Task: estimate the r²SCAN result for Sr6Pt2Ag in P-31m.
Answer: ħω_p 2.34 eV, RMS Fermi velocity 3.96 ×10⁵ m/s, bulk resistivity × electron mean free path 37.5 ×10⁻¹⁶ Ω m², minimum unscreened plasma frequency 1.98 eV, largest principal value of ωp 2.50 eV and ρλ product along the best axis 34.1 ×10⁻¹⁶ Ω m²

Task: estimate the r²SCAN result for C15 PuRu2.
Answer: net spin moment 1.12 μ_B/atom

Q: What does r²SCAN give for Ti4GeN2 in Cmcm?
A: The magnitude of CQ(N) is 0.570 MHz and the position of the highest-frequency peak in the nitrogen NQR spectrum is 0.528 MHz.

Q: What does vdW-DF3-opt2 give for hcp Zr?
A: The C33 is 170 GPa, the C44 is 22.5 GPa and the C66 is 39.7 GPa.
In experiments on Zr (P63/mmc), the C33 is 164.8 GPa (hcp, single crystal, 298 K), the C44 is 32.07 GPa (α, hcp, single crystal, 292.85 K, adiabatic) and the C66 is 35.3 GPa (α, single crystal, 298 K).

Q: What does r²SCAN give for Ag_i migration in InP in F-43m (zinc-blende, 1+ charge state)?
A: The barrier to long-range migration in three dimensions is 0.44 eV.

Task: estimate the r²SCAN result for NdIr3B2 in P6/mmm.
Answer: electron occupation of the 5d subshell per neodymium atom 2.2, centre of gravity of the occupied Nd 5d states with respect to the Fermi energy -3.40 eV, electron occupation of the 5d subshell per iridium atom 7.8, centre of gravity of the occupied Ir 5d states with respect to the Fermi energy -3.67 eV, electron occupation of the 2p subshell per boron atom 2.5 and centre of gravity of the occupied B 2p states with respect to the Fermi energy -4.96 eV

Q: What does a Pourbaix diagram (r2SCAN, with tabulated energies of ions and oxides) give for GdAg8CuHg14Ga8S32 in P-4 (pH: 7)?
A: The Gibbs free energy relative to the stable Pourbaix phases at 1.23 V and pH 7 is 3.75 eV per atom, the fraction of atoms, not counting oxygen and hydrogen, that pass into solution or the gas phase at pH 7 and a potential of 1.23 V is 86 % and the volume of oxygen-bearing solid decomposition products relative to the original volume at 1.23 V and pH 7 is 0.2.

Q: What does PBEsol give for CaSiN2 in I-42d?
A: The ΔEf is -1.36 eV per atom.

Q: What does r²SCAN give for mullite-type Bi2Ga2Al2O9 (remark: has imaginary modes; without LO-TO splitting)?
A: The ω_max(Γ) is 868 cm^-1.

Task: estimate the HSE06+D3(BJ) result for VOBr2 in Immm (spins alternating (001) planes).
Answer: maximum local spin moment 1.107 Bohr magnetons

Q: What does r2SCAN+rVV10 give for Rb4LiCe3S8 in R-3m?
A: The net spin moment is 0.06 μ_B/atom.

Q: What does r²SCAN give for RbKMgH4 in Cmcm?
A: The effective hole mass along the crystallographic c axis is 1.2 mₑ, the a-axis hole effective mass is 1.4 mₑ and the hole mass along the b-axis is 18 mₑ.

Q: What does r²SCAN give for Y2MnIr4Si3 in P-4m2?
A: The average Bader charge of Y is 1.83 e, the average Bader charge of Mn is 0.71 e, the average Bader charge of Ir is -1.86 e and the average Bader charge of Si is 1.02 e.

Q: What does r²SCAN give for Na3Mn2PuSe6 in C2/m?
A: The DOS at the Fermi level is 0.28 per eV per atom.

Task: estimate the PBEsol result for a (10-10) slab of Sc2AuAl3 in P63/mmc (4.6 Å film).
Answer: work function φ 3.68 eV

Q: What does r2SCAN+D3(BJ) give for CaTc2O8 in P-3m1?
A: The electron effective mass m* is 1.82 mₑ.